Reported measurements

In the laboratory, KCdSb (tetragonal, P4/nmm, 6 atoms per cell, powder XRD) shows a unit cell volume of 189 Å³. In the laboratory, HfRhGa (Fe2P type, P-62m, Z = 3) shows a unit cell volume of 150 Å³.